Calculated properties

Y2O2Te (space group I4/mmm), -1% biaxial strain in the (110) plane; vdW-DF-cx; volume: 18 Å³ per atom
TaRh (space group Pmma); PET-OMAD-S (machine-learned potential); volume: 15 Å³ per atom
Cu1 Mg1 O7 P2 (space group P-1); r2SCAN meta-GGA; volume: 11 Å³ per atom
Rh1 S6 Ti3 (space group R-3); r2SCAN meta-GGA; volume: 17 Å³ per atom
chalcopyrite CdSnP2 (space group I-42d); r2SCAN meta-GGA; volume: 26 Å³ per atom
CrB-type WB, -2.4% uniaxial strain along [010]; PET-OMat-S (machine-learned potential); volume: 10 Å³ per atom; vs expt.: unstrained WB (I41/amd): volume 10.27 Å³/atom (diffraction)
K2 O6 Pu3 (space group C2/m); r2SCAN meta-GGA; volume: 19 Å³ per atom
Pt1 Si1 Zr1 (space group Pnma), +2.4% uniaxial strain along [100]; r2SCAN meta-GGA; volume: 17 Å³ per atom; vs expt.: unstrained Pt1 Si1 Zr1 (Pnma): volume 16.17 Å³/atom (295 K, diffraction)
Bi1 Zn1 (space group P6<sub>3</sub>/mmc); r2SCAN+rVV10; volume: 24 Å³ per atom; vs expt.: Bi1 Zn1 (P63mc): volume 33.44 Å³/atom (diffraction)
Sc4CNSe2 (space group P2/m); r2SCAN meta-GGA; volume: 16 Å³ per atom
Ag1 F4 Mg1 Na1 (space group Imma); r2SCAN meta-GGA; volume: 14 Å³ per atom
Cl9 Cs3 Li1 Sc2 (space group P-3m1); r2SCAN+rVV10; volume: 27 Å³ per atom
MnFe2Ge3 (space group Cmmm); DFT (PBEsol); volume: 14 Å³ per atom
Pd1 Pt1 Ti2 (space group P4/mmm); r2SCAN meta-GGA; volume: 15 Å³ per atom
Al2 As3 Ga1 (space group I-4m2), +1.2% biaxial strain in the (110) plane; GFN1-xTB (tight binding); volume: 23 Å³ per atom
Ac1 Ir1 Zn1 (space group P6<sub>3</sub>/mmc); r2SCAN meta-GGA; volume: 24 Å³ per atom